formula, symmetry, experimental value, functional, result
orthorhombic PbCsBr₃, No. 63, PbCsBr3 (Pnma): volume 39.83 Å³/atom (diffraction), HSEsol, V/N 39.6 Å3/atom
monoclinic BiAlB₂O₆, No. 5, -, "HSE06, of the electrons alone, at long wavelengths", refraction index 1.656; double refraction 0.131